Computed values

formula & symmetry & functional & result & measured \\
\hline
Co8In & I4/mmm & DFT (r2SCAN) & plasma frequency 5.36 eV; rms Fermi velocity 4.78 ×10⁵ m/s; resistivity times mean free path 11.1 ×10⁻¹⁶ Ω m²; lowest plasma frequency 4.94 eV; highest plasma frequency 6.10 eV; resistivity times mean free path along best axis 7.01 ×10⁻¹⁶ Ω m² & - \\
As4Hf3Ni3Pd & Pm & DFT (r2SCAN) & plasma frequency 0.94 eV; rms Fermi velocity 2.15 ×10⁵ m/s; resistivity times mean free path 132 ×10⁻¹⁶ Ω m²; lowest plasma frequency 0.67 eV; highest plasma frequency 1.13 eV; resistivity times mean free path along best axis 85.3 ×10⁻¹⁶ Ω m² & - \\
delta-NNb & - & DFT (r2SCAN) & plasma frequency 9.72 eV; rms Fermi velocity 9.53 ×10⁵ m/s; resistivity times mean free path 5.12 ×10⁻¹⁶ Ω m² & NNb (Fm-3m): plasma energy 8.89 eV (film, Drude-Lorentz fit to a published dielectric function) \\
Zr5Rh & P4/mmm & DFT (r2SCAN) & plasma frequency 4.29 eV; rms Fermi velocity 3.83 ×10⁵ m/s; resistivity times mean free path 10.9 ×10⁻¹⁶ Ω m²; lowest plasma frequency 2.84 eV; highest plasma frequency 4.86 eV; resistivity times mean free path along best axis 8.62 ×10⁻¹⁶ Ω m² & - \\
Ac3Ga5InO14 & P321 & DFT (r2SCAN) & plasma frequency 0.58 eV; rms Fermi velocity 0.61 ×10⁵ m/s; resistivity times mean free path 95.0 ×10⁻¹⁶ Ω m²; lowest plasma frequency 0.49 eV; highest plasma frequency 0.74 eV; resistivity times mean free path along best axis 61.2 ×10⁻¹⁶ Ω m² & - \\
Ag2Al4La3 & C2/m & DFT (r2SCAN) & plasma frequency 2.41 eV; rms Fermi velocity 3.03 ×10⁵ m/s; resistivity times mean free path 27.4 ×10⁻¹⁶ Ω m²; lowest plasma frequency 2.20 eV; highest plasma frequency 2.54 eV; resistivity times mean free path along best axis 24.1 ×10⁻¹⁶ Ω m² & - \\
AuCRhSr2 & P4/mmm & DFT (r2SCAN) & plasma frequency 4.37 eV; rms Fermi velocity 7.40 ×10⁵ m/s; resistivity times mean free path 19.6 ×10⁻¹⁶ Ω m²; lowest plasma frequency 2.25 eV; highest plasma frequency 6.86 eV; resistivity times mean free path along best axis 8.11 ×10⁻¹⁶ Ω m² & - \\
AuBa2Bi5 & I4mm & r²SCAN+rVV10 & plasma frequency 4.52 eV; rms Fermi velocity 7.47 ×10⁵ m/s; resistivity times mean free path 19.1 ×10⁻¹⁶ Ω m²; lowest plasma frequency 3.31 eV; highest plasma frequency 5.02 eV; resistivity times mean free path along best axis 15.7 ×10⁻¹⁶ Ω m² & - \\
MoPt3Rh & Cm & DFT (r2SCAN) & plasma frequency 3.00 eV; rms Fermi velocity 2.66 ×10⁵ m/s; resistivity times mean free path 16.2 ×10⁻¹⁶ Ω m²; lowest plasma frequency 2.62 eV; highest plasma frequency 3.62 eV; resistivity times mean free path along best axis 12.0 ×10⁻¹⁶ Ω m² & - \\
LaMg8Zn4 & I4/mmm & DFT (r2SCAN) & plasma frequency 4.51 eV; rms Fermi velocity 7.42 ×10⁵ m/s; resistivity times mean free path 19.4 ×10⁻¹⁶ Ω m²; lowest plasma frequency 3.75 eV; highest plasma frequency 5.72 eV; resistivity times mean free path along best axis 13.1 ×10⁻¹⁶ Ω m² & - \\
Ir3La2MgSi4 & P-4m2 & DFT (r2SCAN) & plasma frequency 3.69 eV; rms Fermi velocity 4.20 ×10⁵ m/s; resistivity times mean free path 16.5 ×10⁻¹⁶ Ω m²; lowest plasma frequency 2.00 eV; highest plasma frequency 4.30 eV; resistivity times mean free path along best axis 12.6 ×10⁻¹⁶ Ω m² & - \\
CCo2La8 & C2/m & DFT (r2SCAN) & plasma frequency 1.90 eV; rms Fermi velocity 2.28 ×10⁵ m/s; resistivity times mean free path 33.3 ×10⁻¹⁶ Ω m²; lowest plasma frequency 1.51 eV; highest plasma frequency 2.27 eV; resistivity times mean free path along best axis 25.3 ×10⁻¹⁶ Ω m² & - \\
Y2Ni2Ga7Ge & I4mm & DFT (r2SCAN) & plasma frequency 4.52 eV; rms Fermi velocity 6.82 ×10⁵ m/s; resistivity times mean free path 17.4 ×10⁻¹⁶ Ω m²; lowest plasma frequency 2.16 eV; highest plasma frequency 5.32 eV; resistivity times mean free path along best axis 12.6 ×10⁻¹⁶ Ω m² & - \\
ordered YTe0.5S0.5 & R3m & r²SCAN+rVV10 & plasma frequency 0.98 eV; rms Fermi velocity 3.16 ×10⁵ m/s; resistivity times mean free path 179 ×10⁻¹⁶ Ω m²; lowest plasma frequency 0.67 eV; highest plasma frequency 1.10 eV; resistivity times mean free path along best axis 148 ×10⁻¹⁶ Ω m² & - \\
TiCoRuSi & F-43m & DFT (r2SCAN) & plasma frequency 3.00 eV; rms Fermi velocity 3.68 ×10⁵ m/s; resistivity times mean free path 20.5 ×10⁻¹⁶ Ω m² & - \\
Ca3Mg2Rh & C2/c & DFT (r2SCAN) & plasma frequency 3.44 eV; rms Fermi velocity 4.40 ×10⁵ m/s; resistivity times mean free path 19.5 ×10⁻¹⁶ Ω m²; lowest plasma frequency 3.10 eV; highest plasma frequency 3.77 eV; resistivity times mean free path along best axis 17.1 ×10⁻¹⁶ Ω m² & - \\
AgMg2Zn2 & C2/c & DFT (r2SCAN) & plasma frequency 6.55 eV; rms Fermi velocity 10.3 ×10⁵ m/s; resistivity times mean free path 12.8 ×10⁻¹⁶ Ω m²; lowest plasma frequency 6.28 eV; highest plasma frequency 6.91 eV; resistivity times mean free path along best axis 11.8 ×10⁻¹⁶ Ω m² & - \\
ordered Ta0.875Nb0.125 & I4/mmm & DFT (r2SCAN) & plasma frequency 7.74 eV; rms Fermi velocity 5.77 ×10⁵ m/s; resistivity times mean free path 4.95 ×10⁻¹⁶ Ω m²; lowest plasma frequency 7.26 eV; highest plasma frequency 7.97 eV; resistivity times mean free path along best axis 4.61 ×10⁻¹⁶ Ω m² & - \\
CeIrI & P-3m1 & r²SCAN+rVV10 & plasma frequency 0.74 eV; rms Fermi velocity 1.46 ×10⁵ m/s; resistivity times mean free path 152 ×10⁻¹⁶ Ω m²; lowest plasma frequency 0.26 eV; highest plasma frequency 0.88 eV; resistivity times mean free path along best axis 106 ×10⁻¹⁶ Ω m² & - \\
Al3CuHf3Ir2 & P-62m & DFT (r2SCAN) & plasma frequency 3.50 eV; rms Fermi velocity 6.00 ×10⁵ m/s; resistivity times mean free path 26.2 ×10⁻¹⁶ Ω m²; lowest plasma frequency 1.17 eV; highest plasma frequency 5.83 eV; resistivity times mean free path along best axis 9.91 ×10⁻¹⁶ Ω m² & - \\
Ag5Ga4Mg2 & Immm & DFT (r2SCAN) & plasma frequency 5.69 eV; rms Fermi velocity 9.21 ×10⁵ m/s; resistivity times mean free path 14.8 ×10⁻¹⁶ Ω m²; lowest plasma frequency 4.88 eV; highest plasma frequency 6.08 eV; resistivity times mean free path along best axis 13.1 ×10⁻¹⁶ Ω m² & - \\
Bi3La2SnZn & P-4m2 & r²SCAN+rVV10 & plasma frequency 3.63 eV; rms Fermi velocity 6.22 ×10⁵ m/s; resistivity times mean free path 25.6 ×10⁻¹⁶ Ω m²; lowest plasma frequency 2.26 eV; highest plasma frequency 4.15 eV; resistivity times mean free path along best axis 20.4 ×10⁻¹⁶ Ω m² & - \\
AgPd8Sr3 & R3m & DFT (r2SCAN) & plasma frequency 3.06 eV; rms Fermi velocity 3.56 ×10⁵ m/s; resistivity times mean free path 19.8 ×10⁻¹⁶ Ω m²; lowest plasma frequency 2.71 eV; highest plasma frequency 3.22 eV; resistivity times mean free path along best axis 18.5 ×10⁻¹⁶ Ω m² & - \\
GeRh & P2_1/c & DFT (r2SCAN) & plasma frequency 1.63 eV; rms Fermi velocity 3.97 ×10⁵ m/s; resistivity times mean free path 78.5 ×10⁻¹⁶ Ω m²; lowest plasma frequency 1.55 eV; highest plasma frequency 1.76 eV; resistivity times mean free path along best axis 75.7 ×10⁻¹⁶ Ω m² & - \\